| compound | space group | system | method | remark | result | measured |
|---|---|---|---|---|---|---|
| NaInSnTe4 | I-4 | - | r²SCAN with spin-orbit coupling | - | band gap with spin-orbit coupling in r2SCAN 1.34 eV | - |
| Na2Te | Fm-3m | - | GGA-PBEsol | - | calculated band gap 2.0 eV | - |
| IrCoS₃ | Pna2₁ | - | r²SCAN+rVV10 | - | magnetic moment 0.0 μB per atom | - |
| NbTiCN | P3m1 | - | PET-OMat-S (machine-learned potential) | - | volume 11 Å³ per atom | - |
| SnZrS₄ | C2/m | 2D slab, number of layers: 3 | PBE+D3(BJ) | - | cleavage energy 0.4 J/m² | - |
| NpAsTe | P2₁/m | - | r²SCAN | - | largest atomic moment 3.72 μB; magnetisation 0.00 T; size of the spin polarisation at Fermi level 0.0 %; lead of parallel spins over the best other order -177 meV per magnetic atom | - |
| Zn₂CaSb₂ | P-3m1 | -1% isotropic strain within the (0001) plane | optB86b-vdW | - | volume 25 Å³ per atom | unstrained Zn2CaSb2 (P-3m1): volume 25.50 Å³/atom (diffraction) |
| AuKS | Pmma | - | r²SCAN | without LO-TO splitting | highest zone-center phonon 350 cm⁻¹ | - |